CdNiSnO4 (space group Imma) by r2SCAN+U -> 5p-projected electron count per Sn site in the occupied bands 0.9, occupied Sn 5p band center relative to the valence band maximum -4.54 eV, 2p-projected electron count per O site in the occupied bands 5.2, occupied O 2p band center relative to the valence band maximum -3.13 eV
monoclinic SnTa2O6 (space group C2/m), CB electrons by r2SCAN with spin–orbit coupling -> thermopower at 900 K for a doping level of 1e+18 cm⁻³ -751 μV/K, thermopower at 900 K for a doping level of 1e+19 cm⁻³ -553 μV/K, thermopower at 900 K for a doping level of 1e+20 cm⁻³ -357 μV/K, thermopower at 900 K for a doping level of 1e+21 cm⁻³ -173 μV/K
lanthanum substitution for titanium at the TiSi(101)/Si(001) interface, incorporated dose: 1.69x10^14 at/cm2 by r2SCAN (remark: another sort of site lies lower; an idealized interface; this method failed its lab check) -> electron SBH 0.33 eV, hole Schottky barrier height 0.45 eV
triclinic RbAg2CrCl8 (space group P-1) by HSE06 -> magnitude of the largest Cr magnetic moment within atomic spheres 2.77 μ_B, magnitude of the largest Ag magnetic moment within atomic spheres 0.41 μ_B, magnitude of the largest Cl magnetic moment within atomic spheres 0.23 μ_B
monoclinic Ag2Au2SnPbO4 (space group C2), -1% (001) biaxial strain by PBEsol -> average volume per atom 16.5 Å^3/atom
orthorhombic Y6MgNi2 (space group Immm) by r2SCAN -> CIELAB lightness 78, CIE a* 2, b* 2, colour coordinate C* (CIELAB) 3
tetragonal La2Au4Al3Sn (space group P-4m2) by r2SCAN -> bulk resistivity times mean free path along the axis where the product is largest 19.0 ×10⁻¹⁶ Ω m²
trigonal SiSe2 (silicon(IV) selenide) (space group P-3m1) by r2SCAN+D3(BJ) -> calculated direct band gap 1.472 eV
Y3ONS2 (space group C2/m), C on O's site, in the growth that favours it most by r2SCAN with HSE06 band edges (remark: further charges may be stable) -> E_f(q = +4, EF = E_VBM) -3.81 eV, E_f(q = +3, EF = E_VBM) -2.68 eV, E_f(q = +1, EF = E_VBM) 1.75 eV, E_f(q = 0, EF = E_VBM) 3.50 eV, E_f(q = -1, EF = E_VBM) 5.36 eV, E_f(q = -2, EF = E_VBM) 8.00 eV
reznitskyite (CaMgVO4F) by r2SCAN (remark: elastically unstable) -> stiffness coefficient c11 165 GPa, stiffness coefficient c12 54.9 GPa, stiffness coefficient c13 40.5 GPa, stiffness coefficient c22 222 GPa, stiffness coefficient c23 55.5 GPa, stiffness coefficient c33 133 GPa
tetragonal Ca2Pt3ZnGe4 (space group P-4m2) by r2SCAN -> calculated band-gap energy 0.00 eV
MgCdZn2Se4 (space group I-42m) by r2SCAN and r2SCAN+rVV10 (remark: signs depend on the cell's orientation) -> linear electrooptic coefficient r63 (ionic term) -0.44 pm/V, linear electrooptic coefficient r41 (ionic term) -0.23 pm/V
alpha2-trititanium aluminide, +0.5% (11-20) biaxial strain by PBEsol -> average volume per atom 16.2 Å^3/atom; vs experiment: unstrained Ti3Al (P63/mmc): volume = 16.72 Å³/atom (300 K, diffraction)
Si3TeO8 (space group C2) by HSE06 (remark: doubtful: it includes the strain energy of another functional's geometry) -> formation energy per atom -2.42 eV per atom
trigonal Hg3SiSe2F6 (space group P-3m1) by r2SCAN+rVV10 -> hole effective mass in the ab plane 2.2 m₀, m*h,∥c 7.9 m₀
rhombohedral YZnAsS (space group R-3m) by r2SCAN -> stiffness coefficient c11 110 GPa, stiffness coefficient c12 55.0 GPa, stiffness coefficient c13 57.2 GPa, stiffness coefficient c33 77.7 GPa, stiffness coefficient c44 31.8 GPa, stiffness coefficient c14 -8.3 GPa
monoclinic Fe2PtPd2Ni2 (space group C2/m) by PBEsol -> net magnetization 1.18 Bohr magnetons per atom
trigonal Mg2Ti4O9 (space group P-3c1) by r2SCAN+U -> effective valence band density of states (300 K) 2.6e+20 cm⁻³, E(VB) − E(VB−1) in the spin channel of the valence-band maximum 0.00 eV
Fe6Co3Ni (space group Amm2) by r2SCAN -> net magnetization 2.27 Bohr magnetons per atom
4H-CdBr2(0001) [4H polytype]/cubic InP(111)B by r2SCAN+rVV10 with HSE06 band edges -> VBO (CdBr2 relative to InP) -3.13 eV, CBO (CdBr2 relative to InP) -0.63 eV
ZnTe (space group Pmmn) by r2SCAN+rVV10 -> distance between the nearest zinc and tellurium atoms 2.60 Å
trigonal RhSi2O(PO4)3 (space group P321), at 600 kelvin by r2SCAN -> c-axis lattice thermal conductivity 1.8 W/(m K)
Gd3GaN (space group Pm-3m) by r2SCAN -> mean Gd Bader volume 19.8 Å3, mean Ga Bader volume 37.4 Å3, mean N Bader volume 14.0 Å3
orthorhombic Hf3CAs (space group Cmcm) by r2SCAN -> volume-specific absorption cross-section σ_abs/V of a small sphere in H₂O (400–700 nm) 16 μm²/μm³, volume-specific absorption cross-section σ_abs/V of a small sphere in H₂O (700–1350 nm) 5.2 μm²/μm³
Au(111) on a Sn-terminated SrSnO3(010) (orthorhombic perovskite type) substrate by r2SCAN+rVV10 (remark: this method failed a lab check: a work of adhesion's change between two substrates) -> work of separation 1.12 J/m2, work of adhesion (capped at twice the metal surface energy) 1.12 J/m2, Young's contact angle 95 deg
monoclinic RhSe4 (space group P21/c) by r2SCAN+rVV10 (remark: metallic, and in good metals electrons carry most of the heat) -> B/G 2.24, longitudinal wave speed cL 3.14 km s⁻¹, transverse sound velocity 1.66 km s⁻¹, mean sound velocity vm 1.86 km s⁻¹, θD 197 K, minimum lattice thermal conductivity κ_min 0.46 W/(m K)
half-Heusler ErPdSb, hole transport by r2SCAN with spin–orbit coupling (remark: The undoped crystal's own electrons and holes change the coefficient by 10 μV/K or more up to 10¹⁸ per cm³ at 300 K, up to 10¹⁹ at 600 K and up to 10²⁰ at 900 K, and the second set's often at heavier doping and lower temperature too. Those values hang on the gap, and on giving electrons and holes the same relaxation time. In the DFT code and without spin-orbit coupling, HSE06 gives these bands a gap of 0.43 eV) -> largest ratio of power factor to scattering time at 600 K with a thermopower of at least 100 μV/K in magnitude 16 ×10¹⁰ W/(m K² s)
tetragonal Ba3InSe4Br (space group I4/mcm) by r2SCAN with spin–orbit coupling -> valence-band spin-orbit splitting ΔSO 0.43 eV, spin splitting of the valence band 0.00 meV, valence-band spin-splitting coefficient α 0.00 eV Å, conduction-band spin splitting 0.00 meV, spin-splitting coefficient αCB 0.00 eV Å
amorphous Si<sub>33</sub>Ge<sub>32</sub>Te<sub>35</sub> by r2SCAN+rVV10 (remark: a learned potential made the glass) -> harmonic vibrational heat capacity per unit mass at 500 K 0.312 J/g·K, harmonic vibrational heat capacity per unit mass at 600 K 0.315 J/g·K
orthorhombic TlGaOSe (space group Pca21) by r2SCAN+rVV10 -> hull distance 59 meV/atom, atomisation energy per atom 3.90 eV per atom, density ρ 6.98 g/cc, ΔEf with SOC -1.139 eV per atom
Y2CuSn6 (space group Cmmm) by r2SCAN -> mean Y Bader volume 17.4 Å3, mean Cu Bader volume 15.1 Å3, mean Sn Bader volume 28.7 Å3
monoclinic ordered YAgSe0.5S1.5 (space group Cm) by PBEsol -> conduction-band effective mass 1.03 m₀